crystal  space group  system  functional  remark  result  observed
rubidium gallium protactinium bromide (RbGaPaBr6)  #163  -  r2SCAN+rVV10  -  sizes of spin moments (with spin-orbit coupling, Pa) 0.90 μB; net spin moment (with spin-orbit coupling) 0.93 μB per formula unit  -
potassium thallium bismuth selenide (K3TlBi2Se6)  #12  -  r2SCAN+rVV10  -  formation energy -0.85 eV per atom  -
Na2ZnGe  Cmcm  -  r²SCAN  -  elastic constant (C44) 32.8 GPa; elastic constant (C55) 14.6 GPa; elastic constant (C66) 10.2 GPa  -
scandium aluminum nitride (Sc2AlN3)  #10  -  r²SCAN  -  volume 10.5 Å³ per atom  -
intermetallic CaIrGaAl3  #51  -  r²SCAN  -  permittivity at 633 nm (ε1) 19; permittivity at 633 nm (ε2) 26  -
InGaAsP  #160  -  r2SCAN+rVV10 and r2SCAN  -  largest longitudinal e 0.17 C/m²; largest longitudinal d 1.8 pC/N; largest shear d 3.4 pC/N; size of hydrostatic d 0.1 pC/N; largest longitudinal g 14.5 mV m/N; largest thickness coupling k2 0.2 %  -
RbVO2(IO3)2  #2  electron transport  HSE06 + SOC  The electrons are so heavy that they may hop rather than move in bands, which the calculation assumes  highest power factor over relaxation time (300 K) 6.4 ×10¹⁰ W/(m K² s); highest power factor over relaxation time (600 K) 7.8 ×10¹⁰ W/(m K² s); highest power factor over relaxation time (900 K) 7.8 ×10¹⁰ W/(m K² s)  -
zirconium palladium indium antimonide (Zr2Pd2InSb)  #122  -  r²SCAN  -  highest polar longitudinal frequency 212 cm-1  -
Tl5NbS4Cl2  #38  -  r2SCAN+rVV10  -  electrons per atom (filled shells, Cl 3p) 5.4; band centre from the valence band top (filled shells, Cl 3p) -2.37 eV  -
CdI2-type hafnium(IV) telluride  -  -  r2SCAN + SOC  The undoped crystal's own electrons and holes change the coefficient by 10 μV/K or more up to 10²⁰ per cm³ at 300 K, up to 10²⁰ at 600 K and up to 10²¹ at 900 K, and the second set's often at heavier doping and lower temperature too. Those values, of which some even have their sign reversed, hang on the overlap, and on giving electrons and holes the same relaxation time. r2SCAN can close a real gap. HSE06 gives these bands no gap  undoped Seebeck coefficient (300 K) -23 μV/K; undoped Seebeck coefficient (600 K) -38 μV/K; undoped Seebeck coefficient (900 K) -43 μV/K  -
maximum microcline (KAlSi3O8)  -  -  r²SCAN  -  electron Frohlich coupling 2.76; electron polaron binding 177 meV; electron polaron mass 0.89 m_e; hole Frohlich coupling 10.1; mean longitudinal polar phonon 62 meV  -
rubidium ytterbium chloride (RbYbCl3)  #194  -  HSE  -  theoretical least direct gap 2.61 eV; theoretical band gap with spin-orbit coupling 1.98 eV; theoretical least direct gap with spin-orbit coupling 1.98 eV  -
palladium tin telluride (Pd5SnTe)  #123  -  r²SCAN  -  permittivity at 633 nm (ε1) -9.8; permittivity at 633 nm (ε2) 17  -
tetragonal BaO2 (001)/cubic ZnTe (100) stack  -  -  r2SCAN+rVV10  -  work of separation 0.44 J/m²; shortest distance across 2.07 Å; interface dipole -1.72 eV  -
rubidium copper tin fluoride (RbCu2SnF8)  #2  -  HSE  -  sizes of the largest moments within atomic spheres (Cu) 0.42 μB  -
non-crystalline Hf18.3Si11.3Sr5.6O64.8  -  -  r2SCAN+rVV10  a learned potential made the glass  density 6.15 g/cm³  -
lanthanum phosphide (LaP7)  #14  barium-on-lanthanum substitution (Ba_La)  r2SCAN, against HSE06's band edges  -  defect's donor level, below the conduction-band bottom 1.28 eV; defect's acceptor level, above the valence-band top 0.16 eV; defect's deepest level, from the nearer band edge 0.16 eV  -
ferroelectric lithium metatantalate  -  -  r2SCAN+rVV10  -  formation energy -2.99 eV per atom  formation enthalpy = -1419.2 kJ/mol (hexagonal, 298 K)
Cu2CdSnSeTe3  Cm  -3% uniaxial strain along [100]  HSE  -  theoretical smallest direct gap 0.539 eV  -
orthorhombic lithium gallium diselenide  -  -  vdW-DF3-opt2  -  volume 23.4 Å³ per atom  volume = 22.98 Å³/atom (diffraction)
intermetallic Ta3V3Pt2  #155  -  r²SCAN  metallic, and in good metals electrons carry most of the heat  bulk over shear modulus 2.03; longitudinal sound speed 5.07 km/s; transverse sound speed 2.76 km/s; mean sound speed 3.08 km/s; Debye temperature 367 K; minimum lattice thermal conductivity 0.94 W/(m K)  -
MgGeP2 (magnesium germanium diphosphide)  #115  -  DD-RSH-CAM with spin-orbit coupling  -  theoretical band gap 1.12 eV  MgGeP2 (sphalerite, F-43m): band gap = 2.0 eV
NaGaH4  Cmcm  -  r²SCAN  -  vibrational free energy (50 K) 133 meV/atom; vibrational free energy (100 K) 131 meV/atom; vibrational free energy (200 K) 120 meV/atom; vibrational free energy (298 K) 103 meV/atom; vibrational free energy (600 K) 25 meV/atom; vibrational free energy (1000 K) -123 meV/atom  -
intermetallic BaPd4Zn8  #139  -  r²SCAN  -  nearest neighbours (Zn–Zn) 2.60 Å; nearest neighbours (Pd–Zn) 2.62 Å; nearest neighbours (Ba–Zn) 3.16 Å  -
cesium scandium hafnium telluride (Cs3Sc2HfTe6)  #12  -  r2SCAN+rVV10  -  formation energy -1.34 eV per atom  -
intermetallic Pd4Zn  #43  -  r²SCAN  -  unscreened plasma energy of free electrons 2.96 eV; least unscreened plasma energy over polarisations 2.79 eV; plasmonic quality −ε1/ε2 at 633 nm 0.25; sunlight absorbed by an opaque piece 36 %; daylight through a 10 nm film 21 %; width of hyperbolic range 0.00 eV  -
MgCuP  P63mc  -  r²SCAN  -  formation energy -0.46 eV per atom  -
wurtz-stannite Cu2HgSiS4  -  -  HSE06 + SOC  -  undoped conductivity over relaxation time (a, 900 K) 0.00033 ×10¹⁸ per Ω m s; undoped conductivity over relaxation time (b, 900 K) 0.00015 ×10¹⁸ per Ω m s; undoped conductivity over relaxation time (c, 900 K) 0.00024 ×10¹⁸ per Ω m s  -
MnRe3Ga4Si4  I4mm  +3% uniaxial strain along [110], other dimensions held  r²SCAN  -  lowest optical phonon at the zone centre (negative if imaginary) 98.76 cm⁻¹  -
MgCuAu3  C2/c  -  r²SCAN  -  electrons per atom (filled shells, Cu 3d) 9.8; band centre from the Fermi level (filled shells, Cu 3d) -2.54 eV; electrons per atom (filled shells, Au 5d) 9.8; band centre from the Fermi level (filled shells, Au 5d) -4.81 eV  -
intermetallic HfCuAg  #129  -  r²SCAN  -  states at Fermi level with spin-orbit coupling 0.34 per eV per atom  -
strontium zinc silicide (SrZnSi)  #194  -  r²SCAN  -  electrons per atom (filled shells, Zn 3d) 10; band centre from the Fermi level (filled shells, Zn 3d) -7.60 eV; electrons per atom (filled shells, Si 3p) 4.2; band centre from the Fermi level (filled shells, Si 3p) -2.07 eV  -